r2SCAN+rVV10 run on hexagonal Ce3TiSb5 (P63/mcm) finished: Ce 5d partial density of states at the Fermi level per eV per Ce atom = 0.22, Ce 4f partial density of states at the Fermi level per eV per Ce atom = 0.72, Ti 3d partial density of states at the Fermi level per eV per Ti atom = 0.75, Sb 5s partial density of states at the Fermi level per eV per Sb atom = 0.009, Sb 5p partial density of states at the Fermi level per eV per Sb atom = 0.28
r2SCAN+U run on TlCdMoF7 (Cmcm) finished: formation energy relative to the convex hull = 0.0 meV atom⁻¹, crystallographic density Dx = 5.82 g/cm3, formation energy per atom including spin-orbit coupling = -2.539 eV per atom
MS-B86bl run on PdPtZn2O4 (R-3m), 1 + 1 superlattice (remark: doubtful: it includes the strain energy of another functional's geometry) finished: enthalpy of formation = -0.6 eV per atom
r²SCAN run on monoclinic bismuth pyrotitanate (Bi2Ti2O7) (Cc) finished: crystallographic density Dx = 7.25 g/cm3, E_hull (compound itself excluded from the hull) = 19 meV atom⁻¹, E_coh = 5.47 eV per atom
PBE run on cubic CeRh3 (Pm-3m) finished: cell volume per atom = 17 A^3/atom; vs measured: volume = 16.28 Å³/atom (diffraction)
HSE06 run on tetragonal MgHfPtZn (P-42m) finished: calculated bandgap = 0.0 eV
r2SCAN+U run on triclinic BiFeO(AsO4) (P-1) finished: elastic constant C44 = 39.9 GPa, elastic constant C55 = 33.5 GPa, elastic constant C66 = 35.6 GPa, elastic constant C14 = 3.9 GPa, elastic constant C15 = 12.7 GPa, elastic constant C16 = -0.5 GPa
r2SCAN+rVV10 run on orthorhombic Ba2Ag3Te4 (Cmce) finished: enthalpy of formation = -1.0 eV per atom
r2SCAN+U run on RbBaVF6 (P3m1) finished: per-atom electron population of the occupied Rb(4p) states = 6.0, occupied Rb 4p band center relative to the valence band maximum = -9.64 eV, per-atom electron population of the occupied Ba(5p) states = 6.0, occupied Ba 5p band center relative to the valence band maximum = -11.93 eV, per-atom electron population of the occupied V(3d) states = 2.9, occupied V 3d band center relative to the valence band maximum = -2.39 eV
r²SCAN run on rhombohedral Ba2Ir2Zn (R-3m) finished: minimum optical phonon frequency ω_min at the Γ point (imaginary modes negative) = 21.84 cm-1
r2SCAN+rVV10 run on orthorhombic Ag2SeO4(011)/tetragonal PrOI(001) junction finished: work of separation W_sep = 0.37 J/m2, shortest distance across the interface = 3.03 Å, interface dipole = 0.59 eV
r²SCAN run on M-europium tantalate finished: bulk elastic modulus = 149 GPa
r2SCAN+rVV10 with HSE06 band edges run on hexagonal VP(10-10)/rhombohedral RbNdSe2(0001) (remark: this method failed a lab check: a barrier's change between two metals on one substrate; 4f levels left out) finished: n-type SBH = 2.46 eV, p-type SBH = 0.05 eV
r²SCAN run on Ni3VS4 (P-43m) finished: magnetization = 0.24 T, electron spin polarisation at εF = -73 %
r²SCAN run on orthorhombic Sc2InIrO8 (Cmmm), at 300 K finished: ω at 50% κph accumulation (100 nm grains) = 95 cm-1, ω at 90% κph accumulation (100 nm grains) = 227 cm-1
r²SCAN run on tetragonal V2Ni9Pt (P4/mmm) finished: cell volume per atom = 11 A^3/atom
r²SCAN run on triclinic Ag4Al3 (P1), neutral boron interstitial (B_i), 28-atom cell, Al-rich finished: energy of formation = 1.1 eV
r²SCAN run on orthorhombic CaEu2YbAs2O (Immm) finished: magnetic moment at the Eu site = 6.80 μB, magnetic moment at the Yb site = -0.15 μB, magnetic moment at the As site = -0.07 μB
r2SCAN+U run on Mg30ZnTiO32 (P4/mmm) finished: per-atom electron population of the occupied Zn(3d) states = 9.9, occupied Zn 3d band center relative to the valence band maximum = -7.95 eV, per-atom electron population of the occupied Ti(3d) states = 2.6, occupied Ti 3d band center relative to the valence band maximum = -1.81 eV, per-atom electron population of the occupied O(2p) states = 5.5, occupied O 2p band center relative to the valence band maximum = -5.81 eV
r2SCAN+rVV10 run on hexagonal ScRu2 (11-20) (P63/mmc) finished: surface energy σ = 2.7 J/m2
LDA run on MnFePtNi9 (P4mm) finished: magnetic moment per atom = 0.9 μB/atom
HSE06 run on rhombohedral Ga3O3(PO4) (R3m), gallium-site vanadium finished: (2+/1+) CTL above the VBM = 1.09 eV, (2+/1+) CTL below the CBM = 4.34 eV, (1+/0) CTL above the VBM = 2.68 eV, (1+/0) CTL below the CBM = 2.75 eV
HISS run on trigonal Ti2Co2NiSi4 (P-3m1) finished: near-Fermi-level density of states (DOS, window half-width ≈ 0.2 eV) = 0.316 states/eV per atom
r²SCAN run on NbS (P-6m2) finished: average Bader volume of Nb = 13.9 Å3, average Bader volume of S = 17.3 Å3
r²SCAN run on CaAs2O6 (P-31m) finished: electron polaron coupling constant α = 1.89, conduction-band polaron binding energy = 143 meV, effective mass of the electron polaron = 0.69 m₀, mean polar LO phonon energy = 74 meV
PET-OMat-S (machine-learned potential) run on SrGaTaO5 (C2/c), +1.5% uniaxial strain along [010], other dimensions held finished: strain energy = 2.307 meV atom⁻¹, applied uniaxial stress (σ > 0 for tension) = 3.476 GPa
r2SCAN+rVV10 run on rhombohedral KHoS2(10-14)/cubic ZnTe(110) junction finished: work of separation W_sep = 0.40 J/m2, shortest distance across the interface = 2.38 Å, interface dipole = -1.16 eV
r2SCAN+rVV10 run on L12 ZrRh3 (Pm-3m) finished: rigidity modulus μ of the isotropic aggregate = 125 GPa, Young's modulus of a randomly oriented polycrystal = 320 GPa, isotropic Poisson's ratio = 0.276, C11 = 356 GPa, C12 = 179 GPa, C13 = 179 GPa
r²SCAN run on orthorhombic Sc2Cr4Si5 (Ibam) finished: G = 111 GPa, E-modulus = 248 GPa, Poisson's ratio = 0.11, crystallographic density Dx = 4.81 g/cm3, bulk modulus = 106 GPa, AU = 0.24
r2SCAN+rVV10 run on R-3m CdCl2(0001) on R-3m NaInS2(10-11) finished: work of separation W_sep = 0.190 J/m2, shortest distance across the interface = 2.78 Å, interface dipole = -0.0425 eV
PBEsol run on cubic Co2GaGe (Fm-3m), +2.25% uniaxial strain along [111] finished: a = 5.729 Å, crystallographic density Dx = 9.196 g/cm3, ⟨dNN⟩ = 2.463 Å, min. Co–1NN distance = 2.462 Å, largest Co–ligand distance in the first coordination shell = 2.538 Å, average Poisson strain = -0.794 %
r2SCAN+U run on trigonal BiCoOsO6 (P312) finished: minimum cobalt–oxygen bond distance d_min = 1.90 Å, minimum osmium–oxygen bond distance d_min = 1.92 Å, minimum bismuth–oxygen bond distance d_min = 2.34 Å